Crystal & Space group & System & Functional & Remark & Result & lab value \\
\hline
Bi12SnO20 & I23 & start: r²SCAN & GW (G0W0 from r2SCAN) & - & theoretical bandgap 3.90 eV & band gap = 2.86 eV (powder, 295 K, diffuse reflectance) \\
PtAg$_3$Au$_{12}$ & P4/mmm & - & r²SCAN & - & density of states at the Fermi energy 0.26 per eV per atom & - \\
Na$_4$CaSi$_2$Se$_6$ & C2 & - & r2SCAN shifted to the HSE06 gap & - & absorption threshold for vertical transitions at α = 1 μm⁻¹ 3.72 eV; theoretical excess of the optical onset over the energy gap 0.03 eV; absorption threshold for vertical transitions at α = 10 μm⁻¹ 4.10 eV; direct-transition absorption coefficient α(589 nm) 0.00 per μm; ideal PCE at 0.5 μm absorber thickness (direct transitions only) 0.5 % & - \\
Y$_5$Bi$_4$Te & Immm & - & r2SCAN+rVV10 & - & average Bader volume of Y 17.4 Å³; average Bader volume of Bi 44.5 Å³; average Bader volume of Te 42.4 Å³ & - \\
LiHfPdGa & F-43m & - & GGA-PBEsol & - & wavenumber of the lowest-lying optical phonon at the Brillouin zone centre (negative if imaginary) 160.2 1/cm; average high-frequency dielectric constant 19.48; mean long-wavelength refractive index 4.414; optical birefringence (extraordinary minus ordinary) 0.000 & - \\
HgF2·H2O & P21/c & (100) surface & HSE06, as a correction to r2SCAN+rVV10 & - & surface ionisation potential at the HSE06 level 9.18 eV; surface electron affinity (EA) from the HSE06 hybrid functional 6.22 eV & - \\
TiVCu$_4$Al$_2$ & P4/mmm & - & r²SCAN & - & distance between the nearest copper and aluminum atoms 2.57 Å; distance between the nearest titanium and copper atoms 2.57 Å; distance between the nearest vanadium and copper atoms 2.59 Å & - \\
Mg$_3$MoN$_4$ & C2/m & - & r2SCAN with spin–orbit coupling & - & valence-band spin splitting 0.00 meV; spin-splitting parameter α of the valence band 0.00 eV Å; energy separation of the spin-split conduction bands 0.00 meV; linear spin-splitting coefficient of the conduction band 0.00 eV Å & - \\
SnP$_2$Se$_3$S$_3$ & R3 & - & r2SCAN+rVV10 & - & mean on-site interatomic force constant (IFC) for Sn 145 N/m; mean on-site interatomic force constant (IFC) for P 325 N/m; mean on-site interatomic force constant (IFC) for Se 127 N/m; mean on-site interatomic force constant (IFC) for S 144 N/m & - \\
moskvinite-(Y) (KNa$_2$YSi$_6$O$_{15}$) & - & - & r²SCAN & - & energy above the hull (EAH) 0.0 meV/atom; cohesive energy (E$_{coh}$) 6.12 eV atom⁻¹; mass per unit volume 2.84 g/cm3 & - \\
silver metaphosphate & P2$_1$/c & O$_\text{i}$ center & r2SCAN with HSE06 band edges & further charges may be stable & zero-phonon line (ZPL) for electron capture at q = -1 1.44 eV; lattice relaxation energy for electron capture by the -1 charge state 1.14 eV; average phonon energy for electron capture in charge state -1 64 meV; configuration-coordinate crossing-point barrier for electron capture by the -1 charge state 0.02 eV & - \\
CsNaHgTe$_2$ & I$\bar{4}$m2 & - & PET-OMat-S (machine-learned potential) & - & V/N 37.9 Å^3/atom & - \\
Ti$_8$MgCd$_3$ & C2/m & - & r²SCAN & - & V/N 18.2 Å^3/atom & - \\
MoCoSr$_2$O$_6$ & #2 & - & HSE & - & theoretical bandgap 2.47 eV & - \\
6H-CaAlSi & - & - & r²SCAN & - & intraband plasma frequency 3.57 eV; √⟨v_F²⟩ 5.78 ×10⁵ m/s; λ × ρ$_0$ 23.3 ×10⁻¹⁶ Ω m²; lowest plasma frequency ω$_p$ 2.10 eV; maximum plasma energy ħω_p 4.11 eV; electrical resistivity times electron mean free path (ρ·λ) for transport along the best axis 17.9 ×10⁻¹⁶ Ω m² & - \\
BaCdSn2Se4 & C2/m & - & GGA-PBEsol & - & wavenumber of the lowest-lying optical phonon at the Brillouin zone centre (negative if imaginary) 50.25 1/cm & - \\